* BAlN2 [P3m1, no. 156]: DFT (PBE) volume 8.3 Å3/atom
* W3Ge2Si4(010) surface [Fmm2, no. 42], 20.6 Å thin film: DFT (PBEsol) density of electronic states g(E) within roughly 0.2 eV on either side of the Fermi level 0.405 states/eV per atom
* Cs3OI [P63/mmc, no. 194]: DD-r2SCANH with spin-orbit coupling lowest direct band-to-band transition energy minus band gap in DD-r2SCANH 0.00 eV
* Sr6Si2NH [R-3, no. 148]: HSE06 hybrid DFT calculated energy band gap 1.03 eV
* La2RhBi4 [P-4m2, no. 115]: anisotropic Eliashberg theory in r2SCAN superconducting transition temperature from anisotropic Eliashberg theory with the r2SCAN functional 7.1 K
* CsKI2Cl2 [I4mm, no. 107]: HSE06 hybrid DFT calculated smallest direct gap 2.96 eV
* Y2Be7S [R32, no. 155]: r2SCAN meta-GGA net magnetic moment μ 0.00 Bohr magnetons per atom
* Nd2Au3Sn6 [I4mm, no. 107]: r2SCAN meta-GGA calculated density 9.52 g cm⁻³, energy above the convex hull of competing phases 53 meV/atom, DOS at the Fermi level 0.38 per eV per atom
* NaCo2F6 [P1, no. 1]: r2SCAN+U calculated smallest direct gap 1.81 eV
* ScMnCo4 [F-43m]: DFT (PBE) net magnetic moment μ 1.54 Bohr magnetons per atom
* boron nitride [P-6m2, no. 187], +1.5% isotropic strain within the (0001) plane: r2SCAN+rVV10 (remark: doubtful) direction-averaged hole mass m_h (harmonic mean) 0.976 m0
* SiB2O5 [C2]: r2SCAN+rVV10 static dielectric constant κ 3.4
* Rb2K4O3 [I4/mmm]: r2SCAN meta-GGA ΔH_f -1.12 eV/atom
* YMg2Si2 [P4/mmm]: r2SCAN meta-GGA volume 20.1 Å3/atom
* UZrN2 [I41/amd, no. 141]: r2SCAN meta-GGA calculated density 11.08 g cm⁻³, energy above the convex hull of competing phases 69 meV/atom, cohesive energy E_c 6.90 eV/atom, DOS at the Fermi level 0.44 per eV per atom
* Ba2AgTeO6 [I4/m]: r2SCAN meta-GGA largest site-resolved magnetic moment 0.40 Bohr magnetons, saturation magnetization 0.00 T
* Cu2WTe4 [I-42m, no. 121]: r2SCAN+rVV10 ΔH_f -0.06 eV/atom
* LaBiO4 [C2/c]: r2SCAN meta-GGA volume 14.5 Å3/atom
* Cs2Pb2S3 [C2, no. 5]: r2SCAN meta-GGA calculated density 4.52 g cm⁻³, cohesive energy E_c 3.18 eV/atom
* Nb5Rh3C [P63/mcm, no. 193]: r2SCAN meta-GGA calculated density 9.48 g cm⁻³, cohesive energy E_c 6.67 eV/atom, DOS at the Fermi level 1.03 per eV per atom
* Ca2MgTeO6 [P-1, no. 2]: a hybrid's calculation of manganese's light (HSE06 ΔSCF on r2SCAN+U's structure, scaled to measurement) photon energy of Mn(II) emission 2.17 eV
* indium(I) fluoride [Pbcm, no. 57]: r2SCAN meta-GGA volume 19.9 Å3/atom
* CsTlBi2S4 [P2/m, no. 10]: G0W0 with spin-orbit coupling calculated energy band gap 1.23 eV
* Tl4CuSe3 [R3m, no. 160]: DFT (PBEsol) ΔH_f -0.22 eV/atom